DFT results

| Crystal | Symmetry | lab value | Method | Result |
|---|---|---|---|---|
| Ba3Ga2Zn4 | C2/m, no. 12 | - | DFT (r2SCAN) | shear modulus of elasticity 10.1 GPa; Young's modulus E 27.6 GPa; ν 0.36; theoretical density 5.45 g/cm³; hydrostatic bulk modulus 33.6 GPa; universal elastic anisotropy index 2.6 |
| GaLa2O2Pd5 | I4/mmm, no. 139 | - | DFT (r2SCAN) | shear modulus of elasticity 26 GPa; Young's modulus E 72 GPa |
| La4Pd3Rh | Pmm2, no. 25 | - | DFT (r2SCAN) | shear modulus of elasticity 19.1 GPa; Young's modulus E 52.6 GPa; ν 0.38; theoretical density 8.09 g/cm³; hydrostatic bulk modulus 73.1 GPa; universal elastic anisotropy index 0.81 |
| MgAl3NOF12 | R3m | - | r2SCAN+rVV10 | shear modulus of elasticity 46 GPa; Young's modulus E 111 GPa |
| Pd4PtZr2 | C2/m, no. 12 | - | DFT (r2SCAN) | shear modulus of elasticity 65.7 GPa; Young's modulus E 176 GPa; ν 0.34; theoretical density 11.5 g/cm³; hydrostatic bulk modulus 179 GPa; universal elastic anisotropy index 0.73 |
| Nb6InSb | Pm-3 | - | DFT (r2SCAN) | shear modulus of elasticity 46.4 GPa; Young's modulus E 128 GPa; ν 0.37; theoretical density 8.87 g/cm³; hydrostatic bulk modulus 169 GPa |
| C4HfNb3 | Pm-3m, no. 221 | - | DFT (r2SCAN) | shear modulus of elasticity 211 GPa; Young's modulus E 512 GPa |
| Al5As12Ga4In3 | I-4, no. 82 | - | DFT (r2SCAN) | shear modulus of elasticity 41 GPa; Young's modulus E 103 GPa |
| NiVAsO6 | P-31c | - | r2SCAN+U | shear modulus of elasticity 80.5 GPa; Young's modulus E 208 GPa; ν 0.29; theoretical density 5.25 g/cm³; hydrostatic bulk modulus 157 GPa; universal elastic anisotropy index 0.43 |
| CsHO8P2Zn2 | Cmce, no. 64 | - | DFT (r2SCAN) | shear modulus of elasticity 19.3 GPa; Young's modulus E 50.4 GPa; ν 0.30; theoretical density 3.69 g/cm³; hydrostatic bulk modulus 41.9 GPa; universal elastic anisotropy index 0.42 |
| InSe6Ta3 | P-62m, no. 189 | - | DFT-PBEsol | shear modulus of elasticity 25 GPa; Young's modulus E 62 GPa |
| CoGaRu2Sc4 | R-3m, no. 166 | - | DFT (r2SCAN) | shear modulus of elasticity 47.6 GPa; Young's modulus E 126 GPa; ν 0.32; theoretical density 6.35 g/cm³; hydrostatic bulk modulus 120 GPa; universal elastic anisotropy index 0.34 |
| BaMgRh2 | R-3m, no. 166 | - | DFT (r2SCAN) | shear modulus of elasticity 25.4 GPa; Young's modulus E 67.2 GPa; ν 0.32; theoretical density 6.10 g/cm³; hydrostatic bulk modulus 60.2 GPa; universal elastic anisotropy index 2.6 |
| As2CuF12O4Se2 | C2, no. 5 | - | DFT (r2SCAN) | shear modulus of elasticity 8.2 GPa; Young's modulus E 21.3 GPa; ν 0.31; theoretical density 3.65 g/cm³; hydrostatic bulk modulus 17.8 GPa; universal elastic anisotropy index 1.2 |
| Cu2O | I41/amd, no. 141 | Cu2O (Cu2O type, Pn-3m): Poisson's ratio 0.455 (Hill average from single-crystal elastic constants, ultrasonic pulse); Cu2O (Pn-3m): shear modulus 10.3 GPa (single crystal, ultrasonic), Young's modulus 30.12 GPa; Cu2O (cuprite, simple cubic, Pn-3m): bulk modulus 112 GPa (quoted earlier experiment); Cu2O (phase not stated): density 6 g/cm³ (cubic crystals) | DFT (r2SCAN) | shear modulus of elasticity 26.4 GPa; Young's modulus E 72.5 GPa; ν 0.37; theoretical density 6.83 g/cm³; hydrostatic bulk modulus 59.9 GPa; universal elastic anisotropy index 14 |
| Co2IrO9Sr3 | C2, no. 5 | - | r2SCAN+U | shear modulus of elasticity 57.1 GPa; Young's modulus E 152 GPa; ν 0.33; theoretical density 6.58 g/cm³; hydrostatic bulk modulus 149 GPa; universal elastic anisotropy index 1.1 |
| CuHgMn2O6 | C2/m | - | r2SCAN+U | shear modulus of elasticity 37 GPa; Young's modulus E 97 GPa |
| Ca2Ni2GeSi | P4mm | - | DFT (r2SCAN) | shear modulus of elasticity 40.5 GPa; Young's modulus E 101 GPa; ν 0.25; theoretical density 4.41 g/cm³; hydrostatic bulk modulus 66.0 GPa; universal elastic anisotropy index 0.36 |
| Cr2DyGe2 | I4/mmm, no. 139 | - | DFT (r2SCAN) | shear modulus of elasticity 58.5 GPa; Young's modulus E 146 GPa; ν 0.24; theoretical density 7.62 g/cm³; hydrostatic bulk modulus 94.6 GPa; universal elastic anisotropy index 0.26 |
| V-phase AlSc2Si2 | - | - | DFT (r2SCAN) | shear modulus of elasticity 80 GPa; Young's modulus E 193 GPa |
| HfGaAl2 | I4/mmm | - | DFT (r2SCAN) | shear modulus of elasticity 89.6 GPa; Young's modulus E 214 GPa; ν 0.19; theoretical density 7.38 g/cm³; hydrostatic bulk modulus 116 GPa; universal elastic anisotropy index 0.67 |
| MgO6PtSr3 | R-3c, no. 167 | - | DFT (r2SCAN) | shear modulus of elasticity 67.3 GPa; Young's modulus E 170 GPa; ν 0.26; theoretical density 6.45 g/cm³; hydrostatic bulk modulus 119 GPa; universal elastic anisotropy index 0.18 |
| Co3Hf2Sn2 | R3m, no. 160 | - | DFT (r2SCAN) | shear modulus of elasticity 80.1 GPa; Young's modulus E 203 GPa; ν 0.27; theoretical density 11.1 g/cm³; hydrostatic bulk modulus 147 GPa; universal elastic anisotropy index 0.03 |
| MgIrO4 | Pnc2 | - | DFT (r2SCAN) | shear modulus of elasticity 88.9 GPa; Young's modulus E 226 GPa; ν 0.27; theoretical density 7.28 g/cm³; hydrostatic bulk modulus 160 GPa; universal elastic anisotropy index 0.85 |